Computed values

At the PET-OMAD-S (machine-learned potential) level, tetragonal strontium carbide shows a volume per atom of 18.4 A^3/atom. As measured, it has a volume of 19.09 Å³/atom (diffraction).